Calculations on Sn2TlPtBa [Imm2] with MACE-MPA-0 (machine-learned potential) yield a shear modulus (Hill average) of 17.62 GPa, a Young's modulus (Hill average) of 46.98 GPa, a Poisson's ratio (Hill average) of 0.333, a longitudinal speed of sound in a polycrystal of 2.798 km/s, a transverse speed of sound in a polycrystal of 1.399 km/s and an elastic Debye temperature of 152.8 K.

With hybrid DFT (HSE06), we obtain for C16H11AgN4O3 [P-1] a computed band gap of 2.4 eV.

Calculations on ordered Bi2Te0.5Se2.5 [Cm] with rVV10 yield a formation energy of -0.4 eV per atom.

Calculations on the AlOs3Si2(10-10) surface [P-3m1] with DFT (r2SCAN) yield a surface energy of 2.6 J/m².

Calculations on the IrNb2Si2(1 0 0) surface [P4/mbm] (12.2 Å thick film) with hybrid DFT (HSE06) (remark: doubtful) yield a computed smallest direct gap of 0.391 eV.

Calculations on GaZn2O2N [Cmc21] with r²SCANh yield a formation energy of -1.3 eV per atom.

With MGGAC, we obtain for ordered Mg0.5Cd0.5Se [I-42d] an electron effective mass of 0.22 electron masses.

Measurements on CrN (Fm-3m) find a static permittivity of 53. With r²SCAN and PBEsol+U, we obtain for CrN [P63/mmc] a static dielectric constant of 30.

Calculations on BiSrNa [P-62m] with r²SCAN+rVV10 yield a volume of 33 Å³ per atom.

With DFT (r2SCAN), we obtain for Hf2ZrMn9 [R-3m] a shear modulus of 74.6 GPa, a Young's modulus of 171 GPa, a Poisson ratio of 0.15, a density of 8.34 g/cm³, a hydrostatic bulk modulus of 80.2 GPa and a universal anisotropy index of 0.05.

With DD-RSH-CAM, we obtain for a silicon-on-beryllium antisite in CdBeSi2P4 [I-4] (remark: further charges may be stable) a transition level above valence band (+2/+1) of 1.24 eV, a transition level below conduction band (+2/+1) of 0.85 eV, a transition level above valence band (+1/0) of 1.64 eV and a transition level below conduction band (+1/0) of 0.45 eV.

With r²SCAN shifted to the HSE06 gap, we obtain for TiSc2O5 [Cmc21] a refractive index at 589 nm (along a) of 2.04, a refractive index at 589 nm (along b) of 2.09 and a refractive index at 589 nm (along c) of 2.05.

Calculations on CoFeMnGe [F-43m] with DFT (r2SCAN) yield a volume of 11 Å³ per atom.

With rev-vdW-DF2, we obtain for AlB3N2As2 [Pmm2] a volume of 14 Å³ per atom.

Calculations on Pt3RhSi4 [Pm] with DFT (r2SCAN) yield an interband ε2 (3 eV) of 18 and an interband ε2 (5 eV) of 13.

Calculations on Si6Sn2CGe3 [Fmm2] with hybrid DFT (HSE06) yield an electron effective mass of 0.25 electron masses.